Crystal & Symmetry & Case & measured & Functional & Remark & Work function Φ [eV] \\
\hline
orthorhombic BiLaTe & Pnma, No. 62 & (100) facet, 4.0 Å film & - & HSE06 hybrid DFT & - & 3.88 \\
rhombohedral RhRu₅ & R32, No. 155 & (10-10) facet, 4.0 Å film & - & HSE06 hybrid DFT & - & 4.24 \\
tetragonal Ta₄SiB & P4/mcc, No. 124 & (211) facet & - & r2SCAN meta-GGA & - & 4.40 \\
orthorhombic ZnAu₄Ge & Fddd, No. 70 & (010) facet, 6.7 Å film & - & HSE06 hybrid DFT & - & 4.78 \\
A15 V₃Si & Pm-3n, No. 223 & (110) facet, terminated by Si over V & V3Si (A15 (beta-tungsten structure), Pm-3n): work function = 4.4 eV ((001) face, previous measurement quoted) & r2SCAN meta-GGA & - & 4.89 \\
cubic Ir₂Ce & Fd-3m, No. 227 & (110) facet, terminated by a half-occupied layer of CeIr over Ir & - & r2SCAN meta-GGA & - & 3.06 \\
PdRhBaSb₂ & - & (100) slab, about 9 Å thick (on the ordered crystal's own axes), with Co for the outermost Rh & - & HSE06 hybrid DFT & doubtful & 3.77 \\
tetragonal CoFe₄B₂P & I4/mcm, No. 140 & (001) facet & - & r2SCAN meta-GGA & - & 4.64 \\
orthorhombic NiSc₂Si₆ & Cmmm, No. 65 & (150) facet, no spin & - & r2SCAN meta-GGA & - & 4.10 \\
monoclinic Ni₃Si₂ & P2₁/m, No. 11 & (10-1) facet, no spin & - & r2SCAN meta-GGA & - & 4.83 \\
Y3GaN & Pm-3m & (111) surface, ending in half a plane of N over Y3Ga & - & r2SCAN meta-GGA & - & 3.91 \\
tetragonal MnBaSb₂ & I4/mmm, No. 139 & (001) facet & - & r2SCAN meta-GGA & - & 4.65 \\
Sc3Zr & P-6m2 & (11-20) surface, 4.9 Å film & - & DFT-LDA & - & 3.22 \\
trigonal Al₂TbSi₂ & P-3m1, No. 164 & (0001) facet & - & r2SCAN+rVV10 & - & 4.24 \\
LaAuBi2 & P4/nmm & (001) surface, ending in La over Bi & - & r2SCAN+rVV10 & - & 3.05 \\
hexagonal Mn5Si3 & P63/mcm & (0001) surface, ending in half a plane of Mn over Mn3Si3 & - & r2SCAN meta-GGA & - & 3.46 \\